Calculated properties

Within DFT (r2SCAN), W2As3 [P21/m] is found to have a calculated energy gap of 0.00 eV. In the lab, W2As3 (C2/m) shows a band gap of 0 eV (metallic, no gap). Within DFT (r2SCAN), KCd(CO3)F [P-6c2] (remark: without LO-TO splitting) is found to have a top zone-centre optical mode of 1441 cm-1. Experiment gives KCd(CO3)F (P-6c2) a highest zone-centre phonon of 1432 cm⁻¹ (the peak of a broad band, by infrared spectroscopy, on a powder in KBr). Within r2SCAN+U+rVV10, C4H4Mn3O10P2 [P-1] is found to have a 44 component of the elastic stiffness tensor in Voigt notation of 17.6 GPa, a 55 component of the elastic stiffness tensor in Voigt notation of 43.8 GPa, a 66 component of the elastic stiffness tensor in Voigt notation of 18.6 GPa, a 14 component of the elastic stiffness tensor in Voigt notation of -4.4 GPa, a 15 component of the elastic stiffness tensor in Voigt notation of -0.8 GPa and a 16 component of the elastic stiffness tensor in Voigt notation of -7.7 GPa. Within DFT (r2SCAN), zinc-blende BeS [F-43m] (+2% uniaxial strain along [001], other dimensions held) is found to have a minimum optical phonon frequency ω_min at the Γ point (imaginary modes negative) of 538.4 cm-1. CaMg6ZnO8 [P4/mmm] was studied in DFT (r2SCAN), where its abs(C_Q) for Zn equals 0.551 MHz and its highest ν_NQR(Zn) equals 0.165 MHz. Ba3La2(CO3)5F2 [C2/m] was studied in r2SCAN shifted to the HSE06 gap, where its refractive index n (λ → ∞) equals 1.69, its ε_inf equals 2.86, its refractive index at 589 nm equals 1.71, its long-wavelength birefringence equals 0.136, its birefringence Δn at 589 nm equals 0.143 and its Abbe number equals 68. Within hybrid DFT (HSE06), Ag(O2)2F [C2/m] is found to have an ε_inf of 2.89, an optical index n of 1.70, an optical anisotropy Δn of 0.219, a sub-gap reflectivity R of 0.067 and an electronic polarizability of 7.64 Å³ per formula unit. Within r2SCAN+U, Ca5FeSi6O18 [P-1] is found to have a 11 component of the elastic stiffness tensor in Voigt notation of 228 GPa, a 12 component of the elastic stiffness tensor in Voigt notation of 76.6 GPa, a 13 component of the elastic stiffness tensor in Voigt notation of 54.7 GPa, a 22 component of the elastic stiffness tensor in Voigt notation of 172 GPa, a 23 component of the elastic stiffness tensor in Voigt notation of 59.6 GPa and a 33 component of the elastic stiffness tensor in Voigt notation of 180 GPa. A Ta-on-Sr antisite defect in Sr2CoTaO6 [Fm-3m] (in the growth that favours it most) was studied in r2SCAN with HSE06 band edges (remark: further charges may be stable), where its defect formation energy of the +3 charge state for E_F at the valence band edge equals -1.46 eV, its defect formation energy of the +2 charge state for E_F at the valence band edge equals 0.68 eV and its defect formation energy of the +1 charge state for E_F at the valence band edge equals 3.44 eV. YGa2Ge [P4/mmm] was studied in DFT (r2SCAN) (remark: metallic, and in good metals electrons carry most of the heat), where its Pugh ratio (K/G) equals 2.29, its longitudinal elastic wave velocity (v_l) equals 4.32 km s⁻¹, its transverse sound velocity equals 2.27 km s⁻¹, its average sound velocity equals 2.54 km s⁻¹, its Debye temperature equals 281 K and its minimum lattice thermal conductivity equals 0.68 W/mK. Within DFT (r2SCAN), LiCuGa2Se3S [P1] is found to have a hole eff. mass (directional harmonic avg.) of 0.529 m_0, a highest Gamma-point phonon wavenumber of the calculated cell of 396.9 cm-1 and an E_mix (ref. LiCuGa2Se4 and LiCuGa2S4, both I-4) of 3.356 meV per atom. Within r2SCAN with HSE06 band edges, the a-HfSiO4/Ta3Fe interface (remark: a learned potential made the glass; doubtful) is found to have a barrier height Φ_Bp of 4.89 eV.